{"compound": "Pb2ZrTiO6", "space_group": "R3m", "method": "r²SCAN", "percent change in lattice parameter a per 1% change in volume": 0.28, "axial strain εc (%) at a volume strain of 1%": 0.45}
{"compound": "marcasite-type RuN2", "method": "r²SCAN", "magnitude of CQ(N) [MHz]": 1.94, "highest pure quadrupole resonance frequency of nitrogen [MHz]": 1.89}
{"compound": "ZrTiSbAs", "space_group": "P6_3mc, no. 186", "system": "Sb-121 Moessbauer spectrometry", "method": "r²SCAN", "Sb isomer shift relative to InSb [mm/s]": 1.22, "Sb Mössbauer quadrupole coupling constant e²qQ [mm/s]": 2.13, "Vzz(Sb) [×10²¹ V/m²]": -4.85, "electric field gradient asymmetry η at the antimony nucleus": 0.00}
{"compound": "Ca3Al2Ge2", "space_group": "Immm, no. 71", "method": "r²SCAN", "g(EF) [per eV per atom]": 0.25}
{"compound": "LaY3Sb4", "space_group": "Cmmm, no. 65", "method": "r2SCAN+rVV10", "antimony 5p occupation number per atom": 3.9, "Sb 5p-band center vs. EF (occupied states) [eV]": -2.09}
{"compound": "Mn2FeNbO6", "space_group": "R3", "method": "r2SCAN+U", "mh (∥ ab) [m_0]": 7.7, "hole effective mass along c [m_0]": 43}
{"compound": "Cu4TiTe4", "space_group": "I-42m", "method": "r²SCAN", "remark": "signs depend on the cell's orientation", "optical-phonon contribution to the Pockels tensor element r63 [pm/V]": -0.54, "optical-phonon contribution to the Pockels tensor element r41 [pm/V]": -0.82}
{"compound": "PrTe2Se", "space_group": "Cmcm, no. 63", "method": "r2SCAN+rVV10", "average volume of praseodymium atoms by Bader partitioning [Å^3]": 20.6, "average volume of tellurium atoms by Bader partitioning [Å^3]": 32.5, "average volume of selenium atoms by Bader partitioning [Å^3]": 32.1}
{"compound": "Tl(H2)(SeH)", "space_group": "P21/c", "method": "r2SCAN+rVV10 shifted to the HSE06 gap", "static index of refraction (electronic only)": 2.31, "clamped-ion dielectric permittivity ε(∞)": 5.32, "n(589 nm)": 2.51, "birefringence in the long-wavelength limit": 0.089, "optical anisotropy Δn (589 nm)": 0.122, "Abbe number (νd)": 7.9}
{"compound": "Mg2Mn2S3Se", "space_group": "C2/m, no. 12", "method": "DFT-LDA", "magnetic moment [Bohr magnetons per atom]": 0.0}
{"compound": "Mg2TeSe", "space_group": "P3m1, no. 156", "method": "r2SCAN+rVV10", "formation enthalpy [eV per atom]": -1.2}
{"compound": "Ba2BiCu3O6", "space_group": "P4/mmm, no. 123", "method": "r2SCAN+U", "copper 3d occupation number per atom": 9.4, "DOS-weighted average of E − E_VBM over occupied Cu 3d states [eV]": -3.52, "oxygen 2p occupation number per atom": 5.2, "DOS-weighted average of E − E_VBM over occupied O 2p states [eV]": -2.72}
{"compound": "Zr2VAl3", "space_group": "R-3m", "system": "-2.4% uniaxial strain along [0001]", "method": "PET-OMat-S (machine-learned potential)", "wavenumber of the lowest-lying optical phonon at the Brillouin zone centre (negative if imaginary) [cm^-1]": 119.3}
{"compound": "CrSi2O5", "space_group": "C2/m", "method": "r2SCAN+U", "mean atomic volume [Å^3/atom]": 15}
{"compound": "SrZrN2", "space_group": "I41/amd", "method": "r²SCAN", "energy separation ΔE to the next valence band [eV]": 0.00}
{"compound": "NaBrF2", "space_group": "R-3m", "method": "GW (G₀W₀@HSE06)", "computed band gap Eg [eV]": 6.1}
{"compound": "TiRh8", "system": "film, in (110) orientation,, about 11 Å thick ({100} on the underlying cubic axes)", "method": "r²SCAN", "work function φ [eV]": 4.8}
{"compound": "Y4Pd3Ga16", "space_group": "P4/mmm, no. 123", "method": "r²SCAN", "Y 4d projected DOS at the Fermi level (states/eV per Y atom)": 0.26, "Pd 4d projected DOS at the Fermi level (states/eV per Pd atom)": 0.13, "Ga 4s projected DOS at the Fermi level (states/eV per Ga atom)": 0.066, "Ga 4p projected DOS at the Fermi level (states/eV per Ga atom)": 0.14}
{"compound": "Tb4Ir7Ge6", "space_group": "Im-3m, no. 229", "method": "r²SCAN", "crystallographic density Dx [g cm⁻³]": 13.69, "energy relative to competing phases [meV atom⁻¹]": -67, "density of states at the Fermi level [per eV per atom]": 0.30}
{"compound": "Cu2SnS3", "space_group": "Imm2, no. 44", "system": "at 6 GPa", "method": "LDA+SOC", "average DOS within approximately ±0.2 eV of the Fermi level [states/eV per atom]": 0.046}
{"compound": "Ba3Sc(CO3)F7", "space_group": "Cmcm, no. 63", "system": "interstitial H atom (H_i)", "method": "HSE", "transition level ε(+1/−1) measured from the VBM [eV]": 4.40, "transition level ε(+1/−1) measured down from the CBM [eV]": 2.74}
{"compound": "WMnAl", "space_group": "I4mm, no. 107", "method": "r²SCAN", "plasma frequency [eV]": 2.67, "RMS Fermi velocity [×10⁵ m/s]": 3.04, "bulk resistivity × electron mean free path [×10⁻¹⁶ Ω m²]": 23.5, "ωp,min [eV]": 2.63, "largest principal value of ωp [eV]": 2.75, "product of resistivity and electron mean free path along the most favourable axis [×10⁻¹⁶ Ω m²]": 22.6}
{"compound": "SrAuSn", "space_group": "P4/nmm, no. 129", "method": "DFT-LDA", "mean atomic volume [Å^3/atom]": 27, "measured": "SrAuSn (Pnma): volume = 25.91 Å³/atom (diffraction)"}
{"compound": "MgZn3Se4", "space_group": "P-43m, no. 215", "method": "MACE-MPA-0+D3(BJ) (machine-learned potential)", "remark": "without LO-TO splitting", "highest optical phonon frequency at Γ [cm^-1]": 290}